First-principles data

| crystal | space group | experiment | theory | mean atomic volume [Å^3/atom] |
|---|---|---|---|---|
| CeYbS₃ | Cmcm, orthorhombic | CeYbS3 (Pnma): volume 22.73 Å³/atom (193 K, diffraction) | r²SCAN | 23.3 |